Computed values

In experiments on Mn2P2O7 (C2/m), the refractive index is 1.695 (at 589 nm). Within revPBE+D3, thortveitite-type Mn2P2O7 (remark: D3 may have made this false; of the electrons alone, at long wavelengths) is found to have an index of refraction (n) of 1.85 and a birefringence magnitude of 0.0583.

In the lab, LiF (Fm-3m) shows a refractive index of 1.39 (visible spectrum). Within B3LYP, LiF in Fm-3m (remark: of the electrons alone, at long wavelengths) is found to have an index of refraction (n) of 1.40 and a birefringence magnitude of 0.000.

When KTiO(AsO4) (Pna21) is measured, the size of the birefringence is 0.0863 (at 1064 nm). Within hybrid DFT (HSE06), KTP-type KTiO(AsO4) (remark: of the electrons alone, at long wavelengths) is found to have an index of refraction (n) of 1.79 and a birefringence magnitude of 0.0844.